Compound; Symmetry; System; Functional; Cell volume per atom [Å^3/atom]; expt.
sulvanite-type copper vanadium telluride; -; -; r²SCAN+rVV10; 25.1; -
M-yttrium tantalate; C2/c, no. 15; at p = 1.5 GPa; DFT (LDA); 11.6; YTaO4 (P2/c) at ambient pressure: volume 12.21 Å³/atom (diffraction)
CaAgCl4; I41md; -; r²SCAN+rVV10; 26.2; -
trigonal In3Li2NaSe3S3; P31m, no. 157; -; DFT-r2SCAN; 21.2; -
Tl3Y2AcTe6; C2/m; -; r²SCAN+rVV10; 36.0; -
LaAs2O4I; P4/mmm; -; DFT-r2SCAN; 16.7; -
CaIrO3; P6322; +0.5% biaxial strain in the (0001) plane; DFT-PBEsol; 13.5; unstrained CaIrO3 (Cmcm): volume 11.31 Å³/atom (293 K, diffraction)
orthorhombic PdCuCs2O4; Amm2, no. 38; -; r²SCAN+U; 23.0; -